DFT results

Al4Sb3P [P-43m, cubic], Si atom occupying a Sb lattice site, 8.33% Si / r²SCAN / lattice parameter a 5.967 Å / doped-site bond distance d_avg, averaged over the 4 nearest neighbours 2.448 Å / ΔV_atom/V_atom -1.516 %
La2YScO6 [R3], Sr substituting for La (site 2 of 2), 1 in 6 / r²SCAN / lattice parameter a 5.931 Å / c lattice constant 14.94 Å / doped-site bond distance d_avg, averaged over the 6 nearest neighbours 2.501 Å / ΔV_atom/V_atom 0.176 %
Cu3Li12Se2Br13 [Cm, monoclinic], far pair / r²SCAN / lattice parameter a 6.940 Å / cell parameter along the b axis 12.31 Å / c lattice constant 17.15 Å / minimum distance between the two selenium atoms 7.177 Å
Li2MoO4 [R-3] / r²SCAN+rVV10 / lattice parameter a 14.226 Å / c lattice constant 9.494 Å [experimental value: a = 14.33, c = 9.584 Å]
AlZnAsS [R3m, rhombohedral], -2.4% biaxial strain in the (0001) plane / r²SCAN / lattice parameter a 3.836 Å / c lattice constant 19.31 Å / ρ 4.035 g/cm3 / mean nearest-neighbour (NN) spacing 2.339 Å / min. S–1NN distance 2.301 Å / first-shell S bond distance (max.) 2.376 Å
Li5PS [P4/mmm, tetragonal] / HSE / lattice parameter a 4.045 Å / c lattice constant 5.963 Å / ρ 1.663 g/cm3 / mean nearest-neighbour (NN) spacing 2.484 Å
HP3-SiS2, +2.25% uniaxial strain along [110] / r²SCAN / lattice parameter a 5.615 Å / c lattice constant 8.581 Å / ρ 2.264 g/cm3 / mean nearest-neighbour (NN) spacing 2.136 Å / min. Si–1NN distance 2.136 Å / first-shell Si bond distance (max.) 2.138 Å [experimental value: unstrained SiS2 (I-42d): a = 5.42, c = 8.718 Å (X-ray diffraction); unstrained SiS2 (orthorhombic, Ibam): density = 2.04 g/cm³]
Cu3Ge [I4/mmm] / r²SCAN / lattice parameter a 3.683 Å / c lattice constant 7.295 Å / ρ 8.838 g/cm3 / mean nearest-neighbour (NN) spacing 2.592 Å / shortest interatomic distance d_min 2.592 Å
ZrHfLa2N2O4 [C2, monoclinic] / r²SCAN / lattice parameter a 10.03 Å / cell parameter along the b axis 5.878 Å / c lattice constant 5.870 Å / ρ 7.562 g/cm3 / mean nearest-neighbour (NN) spacing 2.175 Å / β (conventional cell) 125.7 deg
L10 FePt [P4/mmm], at 3 GPa / r²SCAN / lattice parameter a 2.718 Å / c lattice constant 3.717 Å / ρ 15.17 g/cm3 / mean nearest-neighbour (NN) spacing 2.674 Å / min. Fe–1NN distance 2.674 Å / first-shell Fe bond distance (max.) 2.718 Å [experimental value: FePt (P4/mmm) at ambient pressure: a = 2.724, c = 3.72 Å (X-ray diffraction); FePt (tetraferroplatinum, tetragonal, P4/mmm) at ambient pressure: density = 15.16 g/cm³]
C14H4S12 [P-1], +3% uniaxial strain along [010] / HSE06+D3 (remark: doubtful: the cells may differ in a second way, such as a distortion that only some of them made, so their differences needn't come from the stated change) / lattice parameter a 6.289 Å / c lattice constant 12.28 Å / ρ 1.875 g/cm3 / average lateral strain -0.679 %
Ga2Se2Te [I41md, tetragonal] / r²SCAN / lattice parameter a 7.340 Å / c lattice constant 10.82 Å [experimental value: a = 7.261, c = 10.72 Å (diffraction)]
Li2Pd3B [P4332] / r²SCAN0 / lattice parameter a 6.745 Å [experimental value: a = 6.753 Å (filled β-Mn type)]
CoAu5 [Cmmm, orthorhombic], no spin / GGA-PBEsol (remark: doubtful) / lattice parameter a 4.072 Å
HgNO2 [P21/c, monoclinic], at 3 GPa / r²SCAN+D3(BJ) / lattice parameter a 3.489 Å / cell parameter along the b axis 10.47 Å / c lattice constant 6.305 Å / ρ 7.343 g/cm3 / mean nearest-neighbour (NN) spacing 1.497 Å / min. O–1NN distance 1.223 Å
BiY2Te [R-3m, rhombohedral] / GGA-PBEsol / lattice parameter a 4.367 Å / c lattice constant 21.25 Å / ρ 7.299 g/cm3 / mean nearest-neighbour (NN) spacing 3.080 Å
Ni4CoMn3 [P4/mmm, tetragonal], -3% biaxial strain in the (001) plane / GGA-PBEsol / lattice parameter a 2.351 Å / c lattice constant 14.71 Å / ρ 9.362 g/cm3 / mean nearest-neighbour (NN) spacing 2.351 Å / min. Co–1NN distance 2.351 Å / first-shell Co bond distance (max.) 2.474 Å
In2GaSb3 [C2/m], C2/m order / r²SCAN (remark: doubtful: the k-mesh, or the interpolation on it, may be too coarse) / lattice parameter a 7.251 Å / cell parameter along the b axis 12.57 Å / c lattice constant 7.421 Å
CsCl-type GaRu / r²SCAN-L / lattice parameter a 3.018 Å [experimental value: a = 3.01 Å (CsCl type)]
CuPt5 [P4/mmm, tetragonal] / r²SCAN / lattice parameter a 2.764 Å / c lattice constant 11.53 Å / ρ 19.59 g/cm3 / mean nearest-neighbour (NN) spacing 2.702 Å
Sr7In3O2 [P2/m], Sn substituting for In (next to 2 In and 10 Sr), 1 in 6 / r²SCAN / lattice parameter a 5.115 Å / cell parameter along the b axis 5.267 Å / c lattice constant 12.91 Å / doped-site bond distance d_avg, averaged over the 12 nearest neighbours 3.612 Å / ΔV_atom/V_atom -0.552 %
Ti3Mo3Ge2Si [P-62m] / r²SCAN / lattice parameter a 6.993 Å / c lattice constant 3.273 Å / ρ 7.245 g/cm3 / mean nearest-neighbour (NN) spacing 2.562 Å / avg. distance from Mo to its 4 NNs 2.536 Å
2H β-GaSe / r²SCAN+D3(BJ) / lattice parameter a 3.754 Å / c lattice constant 16.06 Å [experimental value: a = 3.742, c = 15.919 Å (β, hexagonal)]
NbScSrBaO6 [Cm, monoclinic], -0.5% biaxial strain in the (001) plane / r²SCAN / lattice parameter a 9.931 Å / cell parameter along the b axis 5.742 Å / c lattice constant 5.785 Å / ρ 5.648 g/cm3 / mean nearest-neighbour (NN) spacing 2.137 Å / min. Sr–1NN distance 2.632 Å
Bi2O2S [Pnnm, orthorhombic] / HSE / lattice parameter a 3.903 Å / cell parameter along the b axis 11.92 Å / c lattice constant 3.833 Å / ρ 8.975 g/cm3 / mean nearest-neighbour (NN) spacing 2.360 Å / min. S–1NN distance 2.993 Å [experimental value: a = 3.874 Å (X-ray diffraction, on the paper's own axes)]
Ga2AlB2P5 [Cm] / HSE / lattice parameter a 12.00 Å / cell parameter along the b axis 3.556 Å / c lattice constant 8.815 Å / ρ 3.460 g/cm3 / mean nearest-neighbour (NN) spacing 2.090 Å / β (conventional cell) 118.9 deg
Mn3Nb2Ti [P4/mmm, tetragonal] / r²SCAN / lattice parameter a 3.030 Å / c lattice constant 9.059 Å / ρ 7.955 g/cm3 / mean nearest-neighbour (NN) spacing 2.614 Å / min. Ti–1NN distance 2.616 Å / first-shell Ti bond distance (max.) 2.616 Å
GaAsSSe3 [P1, triclinic] / GGA-PBEsol / lattice parameter a 5.531 Å / cell parameter along the b axis 5.608 Å / c lattice constant 6.193 Å / ρ 4.540 g/cm3 / mean nearest-neighbour (NN) spacing 2.296 Å
SnCdPb2S4 [P4mm, tetragonal], +0.5% biaxial strain in the (001) plane / r²SCAN / lattice parameter a 4.154 Å / c lattice constant 11.63 Å / ρ 6.401 g/cm3 / mean nearest-neighbour (NN) spacing 2.728 Å / min. S–1NN distance 2.596 Å / first-shell S bond distance (max.) 3.272 Å
Ga3InAs4 [Pmm2, orthorhombic], -1% biaxial strain in the (010) plane / HSE / lattice parameter a 4.047 Å / cell parameter along the b axis 8.243 Å / c lattice constant 5.731 Å / ρ 5.418 g/cm3 / mean nearest-neighbour (NN) spacing 2.471 Å / min. As–1NN distance 2.446 Å
Ga4Mn [R-3m, rhombohedral], Pd atom occupying a Mn lattice site, 1 in 6 / GGA-PBEsol / lattice parameter a 7.856 Å / c lattice constant 4.804 Å / doped-site bond distance d_avg, averaged over the 8 nearest neighbours 2.469 Å / ΔV_atom/V_atom 1.962 %
NaBrO3 [P213, cubic] / r²SCAN / lattice parameter a 6.671 Å [experimental value: a = 6.72 Å (G0_1 (NaClO3 type), diffraction)]